At the DFT-r2SCAN level, CaSb3O13P3 (space group P2_1/m, no. 11) shows an enthalpy of formation of -2.1 eV/atom.
According to DFT-r2SCAN, In6SnO14H7 (space group P1, no. 1) has an enthalpy of formation of -1.5 eV/atom.
According to RPA@r2SCAN, CdSiN2 (space group I-42d, no. 122) has an enthalpy of formation of -0.7 eV/atom.
At the r2SCAN+rVV10 level, C11H9BrN4S (space group Pc, no. 7) shows an enthalpy of formation of 0.1 eV/atom.
According to DFT-r2SCAN, Li10AuN3 (space group P-6m2) has an enthalpy of formation of -0.5 eV/atom.
At the r2SCAN+rVV10 level, Ag4CuCl7 (space group Cm) shows an enthalpy of formation of -0.7 eV/atom.
According to r2SCAN+rVV10, CsAuTe (space group Pmma) has an enthalpy of formation of -0.8 eV/atom.
According to optB88-vdW, AlCuPt2 (space group P4/mmm, no. 123) has an enthalpy of formation of -0.7 eV/atom.
At the DFT (LDA) level, AgPt5 (space group P4/mmm, no. 123) (remark: doubtful: it includes the strain energy of another functional's geometry) shows an enthalpy of formation of 0.0 eV/atom.
According to MACE-MPA-0 (machine-learned potential), InAuNi (space group Imma, no. 74) has an enthalpy of formation of -0.1 eV/atom.
At the DFT-r2SCAN level, AuPt2Y3 (space group Cmmm, no. 65) shows an enthalpy of formation of -1.2 eV/atom.
At the DFT-HSE06 level, CaAgAsS4 (space group I-4) (I-4 order with 78% unlike pairs) shows an enthalpy of formation of -0.7 eV/atom.
At the r2SCAN+U level, PuNa3Br7 (space group Cm, no. 8) shows an enthalpy of formation of -1.6 eV/atom.
At the B3LYP level, Cu3Bi6S10I (space group Pnma, no. 62) (remark: it relaxed far from the starting structure) shows an enthalpy of formation of -0.3 eV/atom.
At the DFT-r2SCAN level, BiSb2Te4 (space group R-3m, no. 166) (remark: doubtful: it includes the strain energy of another functional's geometry) shows an enthalpy of formation of -0.1 eV/atom.
According to r2SCAN+rVV10, SnGa4Sb2Se (space group I-4, no. 82) has an enthalpy of formation of -0.2 eV/atom.
At the r2SCAN+U+rVV10 level, MnCoRbCl6 (space group P1, no. 1) shows an enthalpy of formation of -1.4 eV/atom.
When NpN (Fm-3m) is measured, the formation enthalpy is -305 kJ/mol (298.15 K, assessed value, from vaporisation data near 2000 K, vapour pressure measurements). According to DFT-r2SCAN, NpN (space group Fm-3m) (remark: doubtful) has an enthalpy of formation of -1.6 eV/atom.
According to DFT-HSE06, AlGaInBSb4 (space group P222, no. 16) (remark: doubtful: it includes the strain energy of another functional's geometry) has an enthalpy of formation of 0.0 eV/atom.
According to r2SCAN-L, Pt4CoFe3 (space group C2/m, no. 12) (remark: doubtful: it includes the strain energy of another functional's geometry) has an enthalpy of formation of -0.2 eV/atom.
According to DFT-HSE06, W2TiC2 (space group Immm, no. 71) has an enthalpy of formation of -0.4 eV/atom.
According to DFT-r2SCAN, AlHf4N3 (space group P63/mmc) has an enthalpy of formation of -1.5 eV/atom.
According to TM, Hf5ScN4 (space group C2/m, no. 12) (remark: doubtful: it includes the strain energy of another functional's geometry) has an enthalpy of formation of -1.6 eV/atom.
According to DFT-r2SCAN, Cu2Ni2Ca3Sb4 (space group P-3m1, no. 164) has an enthalpy of formation of -0.6 eV/atom.
According to DFT-r2SCAN, Hf7ScN10 (space group P1, no. 1) has an enthalpy of formation of -1.9 eV/atom.
At the r2SCAN+SOC level, AlAg5 (space group P-62m, no. 189) shows an enthalpy of formation of 0.0 eV/atom.
At the r2SCAN+rVV10 level, CdC5N4H5Cl3 (space group P21/c) shows an enthalpy of formation of -0.3 eV/atom.
According to r2SCAN+U, Ca4FeGa3O10 (space group P21/c) has an enthalpy of formation of -2.7 eV/atom.
According to DFT-r2SCAN, AlZnPtSr (space group R3m, no. 160) has an enthalpy of formation of -0.8 eV/atom.
According to DFT (LDA), Ag2GeSSe2 (space group Cmc21) (remark: doubtful: it includes the strain energy of another functional's geometry) has an enthalpy of formation of -0.1 eV/atom.
In experiments on As2Se3 (P21/c), the formation enthalpy is -85.9 kJ/mol (at 298 K, by fluorine combustion calorimetry). At the r2SCAN+rVV10 level, monoclinic arsenic triselenide shows an enthalpy of formation of -0.1 eV/atom.
According to DFT-HSE06, RuTi3CN3 (space group P4mm, no. 99) has an enthalpy of formation of -1.1 eV/atom.